Simulation summary

Q: What does GFN1-xTB (tight binding) give for NbWMoS$_6$ (#156) (remark: doubtful: it relaxed to a cell whose proportions differ from the given one's by over 8%)?
A: The mean atomic volume is 16.8 Å^3/atom.

Q: What does r²SCAN+rVV10 give for Ba$_2$Pd$_3$AgSb$_4$ (#115)?
A: The mean atomic volume is 24.7 Å^3/atom.

Task: estimate the r²SCAN+rVV10 result for ZnTi$_2$GeS$_6$ (#62).
Answer: mean atomic volume 19.8 Å^3/atom

Task: estimate the DFT-r2SCAN result for Li6MnN4 (P-43m).
Answer: mean atomic volume 10.1 Å^3/atom

Q: What does DFT-r2SCAN give for ScW$_4$Mo$_5$ (#123)?
A: The mean atomic volume is 16.2 Å^3/atom.

Task: estimate the DFT-r2SCAN result for GaB$_2$NAs$_2$ (#156).
Answer: mean atomic volume 13.1 Å^3/atom

Q: What does HSEsol+SOC give for HfZrTi$_2$Ta$_4$Ge$_4$ (#38)?
A: The mean atomic volume is 17.3 Å^3/atom.

Task: estimate the r²SCAN+rVV10 result for C$_{10}$H$_{11}$NO$_2$ (#2).
Answer: mean atomic volume 8.5 Å^3/atom
In the lab, it shows a volume of 9.07 Å³/atom (120 K, diffraction).

Task: estimate the DFT-r2SCAN result for Y$_2$Co$_2$SiC (#71).
Answer: mean atomic volume 16.5 Å^3/atom